Simulation summary

Within r²SCAN-L, Sr4AsBiO in I4mm is found to have a volume of 30 Å³ per atom.
NaScPuBr6 in P-31c was studied in r²SCAN+rVV10, where its volume equals 31 Å³ per atom.
Within r2SCAN, Sr5In3 in I4/mcm is found to have a volume of 40 Å³ per atom. Experimentally, it has a volume of 39.25 Å³/atom (diffraction).
Within AM05, β-platinic oxide in Pnnm (uniaxial [001] strain of -1.5%) is found to have a volume of 11 Å³ per atom.
Within PBEsol, rock salt yttrium(III) nitride in Fm-3m is found to have a volume of 14 Å³ per atom. Experimentally, it has a volume of 14.50 Å³/atom (diffraction).
Within r2SCAN, AgCuHgSiSe4 in I-4 is found to have a volume of 24 Å³ per atom.
CsAuNpSe3 in Cmcm was studied in r²SCAN+rVV10, where its volume equals 29 Å³ per atom.
BaMoS4 in I41/a (+0.8% isotropic strain within the (001) plane) was studied in PET-OMat-S (machine-learned potential), where its volume equals 29 Å³ per atom.